{"formula": "La7GeBi2N2", "sg": "I4/mmm, No. 139", "xc": "r²SCAN+rVV10", "Vzz at the Ge nucleus [×10²¹ V/m²]": -0.73, "germanium electric field gradient (EFG) asymmetry parameter": 0.00, "absolute value of eQV_zz/h at the germanium nucleus [MHz]": 3.44, "max. NQR freq. (Ge) [MHz]": 0.573, "Vzz at the Bi nucleus [×10²¹ V/m²]": -10.8, "bismuth electric field gradient (EFG) asymmetry parameter": 0.00}
{"formula": "Ga2LuAlS6", "sg": "R3, No. 146", "xc": "r2SCAN", "mass density [g/cm^3]": 4.539, "cell length a [Å]": 6.284, "cell length c [Å]": 17.13, "mean bond length between the Ga site and its 6 nearest neighbours [Å]": 2.534}
{"formula": "ScZrIr2", "sg": "P4/mmm, No. 123", "xc": "M11-L", "D(E) averaged from about 0.4 eV below to about 0.4 eV above EF [states/eV per atom]": 0.519}
{"formula": "CsV2AsO8", "sg": "P-3, No. 147", "xc": "r²SCAN with spin–orbit coupling", "magnitude of the valence-band spin splitting [meV]": 0.00, "valence-band linear Rashba/Dresselhaus spin-splitting coefficient [eV Å]": 0.00, "conduction-band spin splitting Δc [meV]": 0.00, "k-linear conduction-band spin-splitting coefficient [eV Å]": 0.00}
{"formula": "SrGe4O9", "sg": "P321, No. 150", "xc": "HSEsol", "total magnetic moment per atom [μB per atom]": 0.0}
{"formula": "Sc3NiIr2Al3", "sg": "P-62m, No. 189", "xc": "r2SCAN", "mean Bader charge on scandium atoms [e]": 1.60, "mean Bader charge on nickel atoms [e]": -3.16, "mean Bader charge on iridium atoms [e]": -2.96, "mean Bader charge on aluminum atoms [e]": 1.43}
{"formula": "Mg2InSn2", "sg": "P4/mbm, No. 127", "xc": "r2SCAN", "imaginary part of the interband dielectric function at 0.5 eV": 114, "imaginary part of the interband dielectric function at 0.75 eV": 54, "imaginary part of the interband dielectric function at 1 eV": 34, "imaginary part of the interband dielectric function at 1.25 eV": 37, "imaginary part of the interband dielectric function at 1.5 eV": 51, "imaginary part of the interband dielectric function at 2 eV": 38}
{"formula": "Ni2AuTe3", "sg": "P-3m1, No. 164", "xc": "HSE06", "calculated band-gap energy (incl. SOC) [eV]": 0.00}
{"formula": "Sr2MgWO6", "sg": "I4/m", "case": "Nd on Sr's site", "xc": "r²SCAN with HSE06 band edges", "remark": "further charges may be stable", "zero-phonon transition energy for hole capture by the q = 0 defect [eV]": 3.70, "Franck–Condon shift for hole capture at charge 0 [eV]": 0.93, "average phonon energy for hole capture in charge state 0 [meV]": 78, "lower bound to the Huang-Rhys S factor for hole capture at a centre in charge state 0": 11.8, "classical NMP hole-capture barrier (initial charge state 0) [eV]": 2.08, "photoluminescence peak energy for radiative recombination of a valence-band hole with the defect in charge state 0 [eV]": 2.77}
{"formula": "Y2CdGe2", "sg": "P4/mbm, No. 127", "case": "CB electrons", "xc": "r²SCAN with spin–orbit coupling", "remark": "The undoped crystal's own electrons and holes change the coefficient by 10 μV/K or more up to 10²¹ per cm³ at 300 K, up to 10²¹ at 600 K and up to 10²¹ at 900 K, and the second set's often at heavier doping and lower temperature too. Those values, of which some even have their sign reversed, hang on the overlap, and on giving electrons and holes the same relaxation time. r2SCAN can close a real gap. HSE06 gives these bands no gap", "maximum PF/τ at 300 K [×10¹⁰ W/(m K² s)]": 0.034}
{"formula": "Rh5SnAs", "sg": "P4/mmm", "xc": "r2SCAN", "Fermi-level density of states g(EF) in the presence of SOC [per eV per atom]": 0.86}
{"formula": "SmCrO3", "sg": "Pnma", "xc": "r2SCAN", "mean atomic spin moment of chromium including its induced spin density [μB]": 2.93}
{"formula": "U4Al7Si5", "sg": "I4/mmm, No. 139", "xc": "r2SCAN", "Fermi-level density of states [per eV per atom]": 0.61}
{"formula": "Pd2Te", "sg": "Pnma, No. 62", "xc": "r2SCAN", "elastic stiffness constant C11 [GPa]": 167, "elastic stiffness constant C12 [GPa]": 75.6, "elastic stiffness constant C13 [GPa]": 102, "elastic stiffness constant C22 [GPa]": 126, "elastic stiffness constant C23 [GPa]": 98.6, "elastic stiffness constant C33 [GPa]": 183}
{"formula": "LaOBr", "sg": "P4/nmm, No. 129", "expt.": "volume 21.31 Å³/atom (diffraction)", "xc": "PBE", "remark": "it relaxed far from the starting structure", "volume [Å3/atom]": 25}
{"formula": "LaIrIn2", "sg": "Cmcm", "case": "dilute Sn solute", "xc": "r2SCAN", "remark": "it replaces In", "dissolution enthalpy under solute-saturated conditions [eV]": 0.22, "change in volume on solute incorporation [Å³ per solute atom]": 0.2}
{"formula": "V3B4", "sg": "Immm, No. 71", "case": "(010) face, film thickness 6.0 Å", "xc": "r2SCAN", "D(E) averaged from about 0.2 eV below to about 0.2 eV above EF [states/eV per atom]": 0.355, "degree of spin polarisation around EF [%]": -24.57, "maximum site-projected spin moment [μB]": 1.462}
{"formula": "CuAsCl", "sg": "R-3m, No. 166", "xc": "HSE06", "calculated band gap [eV]": 0.8}
{"formula": "SrCu2O2", "sg": "I41/amd, No. 141", "expt.": "optical gap 3.3 eV (tetragonal, direct, approximate)", "xc": "HSEsol", "calculated band gap [eV]": 3.1}
{"formula": "Al5O6(BO3)", "sg": "Cmc21, No. 36", "xc": "r2SCAN", "elastic stiffness constant C11 [GPa]": 342, "elastic stiffness constant C12 [GPa]": 112, "elastic stiffness constant C13 [GPa]": 134, "elastic stiffness constant C22 [GPa]": 240, "elastic stiffness constant C23 [GPa]": 124, "elastic stiffness constant C33 [GPa]": 267}
{"formula": "VCrFe2", "sg": "Cmm2, No. 35", "xc": "r2SCAN", "Fermi-level density of states [per eV per atom]": 0.71}
{"formula": "TiAuIn", "sg": "P63/mmc", "xc": "r2SCAN", "bare Drude plasma energy [eV]": 3.11, "energy of the lowest plasmon mode [eV]": 11.89, "absorptance averaged over the solar spectrum in the opaque limit [%]": 47, "VLT (10 nm film) [%]": 24, "average interband contribution to Im(ε) in the 800–2500 nm range": 28}
{"formula": "Ba2HfSe2S2", "sg": "I4/mmm, No. 139", "case": "evaluated at temperature T = 300 K", "xc": "r²SCAN+rVV10", "lattice contribution to the thermal conductivity along a within one grain of size 100 nm [W/m-K]": 2.2, "phonon thermal conductivity in the b direction inside one 100 nm grain [W/m-K]": 2.2, "grain-interior phonon thermal conductivity parallel to c at 100 nm grain size [W/m-K]": 0.92}
{"formula": "KCeSiS4", "sg": "P21, No. 4", "case": "evaluated at temperature T = 600 K", "xc": "r²SCAN+rVV10", "κL [W/m-K]": 0.53, "isotope-pure lattice thermal conductivity (LTC) [W/m-K]": 0.53, "κ_lat (grain size 100 nm) [W/m-K]": 0.49, "phonon thermal diffusivity Dph [mm²/s]": 0.33, "volumetric heat capacity at constant volume [MJ/(m³ K)]": 1.59, "mode-heat-capacity-weighted average anharmonic linewidth as a percentage of frequency": 7.7}